Computed values

At the DFT (r2SCAN) level, V<sub>6</sub>GeSb in Pm-3 shows a cell parameter a of 4.826 Å.

According to PBE+D3, In<sub>2</sub>Li<sub>2</sub>SiS<sub>6</sub> in Cc has a cell parameter a of 12.033 Å, a cell parameter along the b axis of 6.908 Å, a c-axis lattice parameter of 12.036 Å and a crystallographic angle β of 110.55 degrees. As measured, it has a = 12.074, b = 7.022, c = 12.08 Å (single crystal, 296 K, single-crystal diffraction, on the paper's own axes).

According to hybrid DFT (HSE06), LiBSe<sub>2</sub> in I-42d has a cell parameter a of 5.649 Å, a c-axis lattice parameter of 8.806 Å, a volumetric mass density of 4.153 g/cm³, a mean distance to the closest neighbouring atom of 2.184 Å, a distance from lithium to the closest atom in its first coordination shell of 2.532 Å and a longest Li bond length in the first coordination shell of 2.532 Å.

According to DFT (r2SCAN), SnPb<sub>2</sub>STe<sub>2</sub> in P3m1 (at 1.5 gigapascals) has a cell parameter a of 4.408 Å, a c-axis lattice parameter of 10.76 Å, a volumetric mass density of 7.527 g/cm³, a mean distance to the closest neighbouring atom of 3.065 Å, a distance from lead to the closest atom in its first coordination shell of 2.981 Å and a longest Pb bond length in the first coordination shell of 3.231 Å.

According to DFT (r2SCAN), Mg2AgInTe4 in I-42m has a cell parameter a of 6.519 Å and a c-axis lattice parameter of 12.78 Å.

According to DFT (r2SCAN), In substituting for Sb in Ca2Pd3Sb in P63/mmc (1 in 6) has a cell parameter a of 5.645 Å, a c-axis lattice parameter of 8.748 Å, a ⟨d<sub>NN</sub>⟩ (dopant site, 6-fold coordination) of 2.731 Å and a volumetric strain based on volume per atom of 0.179 %.

According to hybrid DFT (HSE06), IrAuS4 in P2/m (+1.5% biaxial strain in the (001) plane) has a cell parameter a of 4.602 Å, a cell parameter along the b axis of 3.604 Å, a c-axis lattice parameter of 6.989 Å, a volumetric mass density of 7.413 g/cm³, a mean distance to the closest neighbouring atom of 2.284 Å and a distance from iridium to the closest atom in its first coordination shell of 2.361 Å.

At the DFT (PBEsol) level, intermetallic CoAgAu<sub>5</sub> in R3m (ferromagnetic) shows a cell parameter a of 2.843 Å, a c-axis lattice parameter of 48.43 Å, a volumetric mass density of 16.92 g/cm³ and a mean distance to the closest neighbouring atom of 2.756 Å.

At the RPBE level, cubic Laves phase LaAl2 in Fd-3m shows a cell parameter a of 8.213 Å. Experimentally, it has a = 8.148 Å (X-ray diffraction).

According to DFT (r2SCAN), Zr2Pd2Ag2InAl in P-4m2 has a cell parameter a of 4.616 Å, a c-axis lattice parameter of 6.700 Å, a volumetric mass density of 8.758 g/cm³ and a mean distance to the closest neighbouring atom of 2.817 Å.

According to DFT (r2SCAN), intermetallic Mg<sub>2</sub>CdY<sub>3</sub>Cu<sub>3</sub> in Amm2 (-2.25% (001) biaxial strain) has a cell parameter a of 3.857 Å, a cell parameter along the b axis of 12.61 Å, a c-axis lattice parameter of 7.618 Å, a volumetric mass density of 5.544 g/cm³, a mean distance to the closest neighbouring atom of 2.780 Å and a distance from yttrium to the closest atom in its first coordination shell of 2.933 Å.

According to DFT (r2SCAN), GeSi7 in P-4m2 has a cell parameter a of 3.870 Å and a c-axis lattice parameter of 21.84 Å.

At the HSE06+D3 level, As<sub>2</sub>S<sub>3</sub> (arsenic(III) sulfide) in P-1 shows a cell parameter a of 5.794 Å, a cell parameter along the b axis of 8.853 Å, a c-axis lattice parameter of 10.60 Å, a volumetric mass density of 3.176 g/cm³, a mean distance to the closest neighbouring atom of 2.251 Å and a distance from arsenic to the closest atom in its first coordination shell of 2.244 Å. In the lab, it shows a = 5.758, b = 8.717, c = 10.268 Å (single crystal, single-crystal X-ray diffraction, on the paper's own axes). In the lab, As2S3 (phase not stated) shows a density of 3490 kg/m³.

According to DFT (r2SCAN), intermetallic IrAl<sub>8</sub> in I4/mmm (at 5 gigapascals) has a cell parameter a of 8.250 Å, a c-axis lattice parameter of 3.872 Å, a volumetric mass density of 5.143 g/cm³, a mean distance to the closest neighbouring atom of 2.682 Å, a distance from aluminum to the closest atom in its first coordination shell of 2.662 Å and a longest Al bond length in the first coordination shell of 2.854 Å.

According to DFT (r2SCAN), Ba<sub>2</sub>BN<sub>2</sub>Cl in R-3m has a cell parameter a of 4.362 Å, a c-axis lattice parameter of 26.60 Å, a volumetric mass density of 3.964 g/cm³ and a mean distance to the closest neighbouring atom of 2.119 Å. In the lab, Ba2BN2Cl (cubic) shows a density of 4.44 g/cm³ (173 K, calculated from X-ray cell).

At the PBE+D3 level, the lithium tin arsenide LiSn<sub>2</sub>As<sub>2</sub> in R-3m shows a cell parameter a of 3.989 Å and a c-axis lattice parameter of 24.528 Å.